Simulation summary

Q: What does r²SCAN give for GaIr$_{4}$Sn$_{3}$Sr$_{2}$ (P-4m2) (remark: metallic, and in good metals electrons carry most of the heat)?
A: The bulk-to-shear modulus ratio is 3.14, the compressional wave velocity is 3.97 km s⁻¹, the v$_{t}$ is 1.88 km s⁻¹, the average sound velocity is 2.11 km s⁻¹, the Debye temperature is 226 K and the amorphous limit of the lattice thermal conductivity is 0.56 W/(m K).

Task: estimate the r²SCAN result for S$_{5}$Sc$_{7}$Sn (Cmcm).
Answer: number of electrons in occupied 3d states per Sc atom 2.0, scandium 3d band centre (filled states only, Fermi level at zero) -2.86 eV, number of electrons in occupied 5s states per Sn atom 1.4, tin 5s band centre (filled states only, Fermi level at zero) -7.86 eV, number of electrons in occupied 5p states per Sn atom 3.3 and tin 5p band centre (filled states only, Fermi level at zero) -2.48 eV

In experiments on ZnO (P63mc), the electron mobility is 200 cm²/(V s) (wurtzite, bulk).
Q: What does AMSET in r2SCAN give for ZnO (zinc oxide) (temperature: 300, carriers: electrons, doping: 19)?
A: The μ$_{n}$ at room temperature from AMSET is 368 cm²/Vs, the thermoelectric power from AMSET for 10¹⁹ electrons/cm³ at room temperature is -104 uV/K and the AMSET power factor at room temperature and optimal electron doping is 3.7 μW/(cm K²).

As measured, Ag3AuTe2 (petzite, I4132) has a density of 9.1 g/cm³.
Task: estimate the r²SCAN result for Ag3AuTe2 (R32, rhombohedral).
Answer: calculated density 7.382 g/cc, mean nearest-neighbour distance 2.648 Å, unit-cell parameter a 8.165 Å, c-axis length 9.068 Å and mean distance between the tellurium site and the 4 closest atoms 2.681 Å

Task: estimate the r²SCAN result for GaInLa$_{3}$ (Fmmm).
Answer: atomic volume 30 Å³/atom

Task: estimate the r²SCAN result for the F$_\text{O}$–Vac$_\text{Sn}$ complex in tetragonal rutile tin dioxide (remark: the host may rearrange around F_O–v_Sn(+1); the host may rearrange around F_O–v_Sn(0); F_O–v_Sn can rearrange into a lower defect).
Answer: ε(+1/0) − E$_{v}$ 0.75 eV

Q: What does derived from HSE06 and from an estimate of the branch point (r2SCAN+rVV10) give for CaIn$_{2}$P$_{2}$ (P6$_{3}$/mmc)?
A: The shifted branch-point energy relative to the conduction band minimum is -1.354 eV.

Task: estimate the r2SCAN+rVV10 result for BiNbO$_{3}$ (P2$_{1}$).
Answer: atomic volume 16 Å³/atom

Task: estimate the r2SCAN+rVV10 with HSE06 band edges result for an O$_\text{Sb}$ center in AlGa$_{3}$Sb$_{4}$ (P-43m) (remark: further charges may be stable).
Answer: zero-phonon line energy E$_{ZPL}$ for capture of an electron by the defect with charge +1 0.56 eV, relaxation energy for electron capture in charge state +1 0.30 eV, mean phonon energy of the q → q − 1 electron-capture transition with q = +1 11 meV, S (Huang–Rhys, lower bound) for e⁻ capture at q = +1 27.8 and classical CC-diagram barrier to nonradiative electron trapping by a defect of charge +1 0.06 eV

Task: estimate the r²SCAN result for the W 4f core level of B19 IrW (reference: tungsten, in space group 229).
Answer: electron binding energy with the Fermi level taken as zero 31.01 eV, core-level ΔE$_{b}$ -0.39 eV, core-level shift in the initial-state approximation -0.20 eV and relaxation contribution to the binding energy shift -0.19 eV

Task: estimate the r2SCAN+rVV10 result for a KMgF$_{3}$(110)/LaGaO$_{3}$(001) stack, coincidence cell 2.
Answer: separation work 2.15 J/m^2, minimum atom–atom distance between film and substrate 2.00 Å and interface dipole potential step ΔV -0.0861 eV

Q: What does vdW-DF2 give for Hf$_{3}$TiZn$_{4}$ (Im-3m) (remark: doubtful: it includes the strain energy of another functional's geometry)?
A: The enthalpy of formation is -0.2 eV atom⁻¹.

Q: What does GGA-PBEsol give for AlGaP$_{2}$ (P-4m2) ((110) plane strained biaxially by -1.6%)?
A: The strain-induced change in total energy is 4.600 meV per atom and the mean in-plane normal stress in the tension-positive convention is -2.245 GPa.

Q: What does PBEsol+DMFT give for Si$_{6}$VW$_{2}$ (C222)?
A: The maximum PM-phase persistent d-shell moment is 0.217 μB, the largest instantaneous d-electron local moment is 1.817 μB and the mass enhancement m*/m is 1.125.

Task: estimate the r²SCAN result for Rh3AuGa2 (P4/mmm).
Answer: atomic volume 14 Å³/atom

As measured, TbPO4 (I41/amd) has a formation enthalpy of -1969 kJ/mol (powder, 298.15 K, oxide-melt solution calorimetry).
Q: What does SCAN give for xenotime terbium phosphate?
A: The enthalpy of formation is -3.3 eV atom⁻¹.

Q: What does r²SCAN give for Ni$_{4}$Si$_{4}$Th$_{3}$ (Immm)?
A: The ratio of absorption cross-section to particle volume for a small sphere suspended in water at wavelengths of 400 to 700 nm is 14 μm²/μm³ and the ratio of absorption cross-section to particle volume for a small sphere suspended in water at wavelengths of 700 to 1350 nm is 6.4 μm²/μm³.

Task: estimate the r²SCAN result for Ga$_{4}$NiPt$_{3}$Sr$_{2}$ (P-4m2).
Answer: ratio of absorption cross-section to particle volume for a small sphere suspended in water at wavelengths of 400 to 700 nm 26 μm²/μm³ and ratio of absorption cross-section to particle volume for a small sphere suspended in water at wavelengths of 700 to 1350 nm 5.1 μm²/μm³

Task: estimate the SevenNet-0 (machine-learned potential) result for Ag$_{2}$CuPd$_{5}$ (I4/mmm).
Answer: shear modulus (VRH average) 30.17 GPa, Hill-averaged Young's modulus 84.12 GPa, single-crystal elastic constant C11 174.7 GPa, single-crystal elastic constant C12 90.14 GPa, single-crystal elastic constant C13 128.4 GPa and single-crystal elastic constant C33 155.7 GPa

Q: What does HSE give for Cl$_{3}$InMg (Pm-3m)?
A: The theoretical band gap E$_{g}$ is 4.4 eV.

Q: What does r2SCAN+rVV10 give for Hg$_{2}$K$_{2}$SeTe$_{2}$ (C2/m)?
A: The electron effective mass for density of states calculations is 0.62 m_0, the N$_{c}$ at room temperature is 1.2e+19 cm^-3, the energy offset of the second conduction band from the first is 1.64 eV, the hole eff. mass is 0.86 m_0, the m*$_{DOS}$,h is 2.4 m_0 and the effective density of states for holes at room temperature is 9.4e+19 cm^-3.

Q: What does r²SCAN give for AuI$_{4}$O$_{12}$Rb (C2) (calculated at 300 K)?
A: The lattice thermal conductivity (k$_{L}$) is 0.94 W/(m K), the monoisotopic lattice thermal conductivity is 0.94 W/(m K), the lattice contribution to the thermal conductivity with 100 nm grains is 0.82 W/(m K), the lattice thermal diffusivity is 0.49 mm²/s, the C$_{V}$ is 1.94 MJ/(m³ K) and the anharmonic phonon linewidth as a percentage of phonon frequency (weighted by heat capacity) is 3.2.

Q: What does r²SCAN give for CaSe$_{8}$Ti$_{4}$ (R-3m)?
A: The Ca 3d partial density of states at the Fermi level per eV per Ca atom is 0.060, the Ti 3d partial density of states at the Fermi level per eV per Ti atom is 1.42 and the Se 4p partial density of states at the Fermi level per eV per Se atom is 0.098.

Task: estimate the HSE result for vanadium on the Zn site in BiO$_{6}$VZn$_{2}$ (P-1) (on the 2i (0.28, 0.39, 0.67) site).
Answer: ε(0/-1) − E$_{v}$ 3.05 eV and E$_{c}$ − ε(0/-1) 1.00 eV

Q: What does r²SCAN give for LaNiRhSbSn (P4/nmm)?
A: The spectral reflectance R(λ) at 450 nm is 43 %, the spectral reflectance R(λ) at 550 nm is 48 %, the spectral reflectance R(λ) at 633 nm is 55 % and the spectral reflectance R(λ) at 650 nm is 55 %.

Q: What does HSE06+D3 give for Mo$_{2}$Se$_{3}$Te (P3m1)?
A: The atomic volume is 20 Å³/atom.

Task: estimate the r2SCAN+rVV10 result for Cs2SiSe4 (C2/m).
Answer: bulk-to-shear modulus ratio 2.02, compressional wave velocity 2.58 km s⁻¹, v$_{t}$ 1.41 km s⁻¹, average sound velocity 1.57 km s⁻¹, Debye temperature 143 K and amorphous limit of the lattice thermal conductivity 0.28 W/(m K)

Q: What does r²SCAN give for SrPdGaAl (R3m)?
A: The magnetic moment is 0.2 Bohr magnetons per atom.

When CaV2O6 (C2/m) is measured, the formation enthalpy is -2329 kJ/mol (298 K, Kubaschewski's thermochemical tables).
Q: What does rSCAN give for CaV$_{2}$O$_{6}$ (calcium metavanadate) (C2/m) (remark: doubtful: it includes the strain energy of another functional's geometry)?
A: The enthalpy of formation is -2.8 eV atom⁻¹.

Task: estimate the G0W0+BSE result for Na2BF5 (I41/amd).
Answer: E$_{b}$ (lowest direct exciton) 2.341 eV, lowest optically allowed excitonic transition energy 9.002 eV and refractive index at λ = 589 nm from the Bethe–Salpeter equation 1.289

Task: estimate the r²SCAN result for the 119Sn Mössbauer spectrum of Au$_{5}$Pd$_{6}$Sn (Immm).
Answer: isomer shift (IS) at the Sn site relative to CaSnO$_{3}$ or SnO$_{2}$ 1.60 mm/s, QS(Sn) 0.55 mm/s, V$_{zz}$ at the Sn nucleus -6.53 ×10²¹ V/m² and Sn-site field-gradient asymmetry parameter 0.37

Task: estimate the r2SCAN+rVV10 result for ScSnTe$_{3}$ (P2$_{1}$/m).
Answer: product of resistivity and electron mean free path along the least favourable axis 104 ×10⁻¹⁶ Ω m²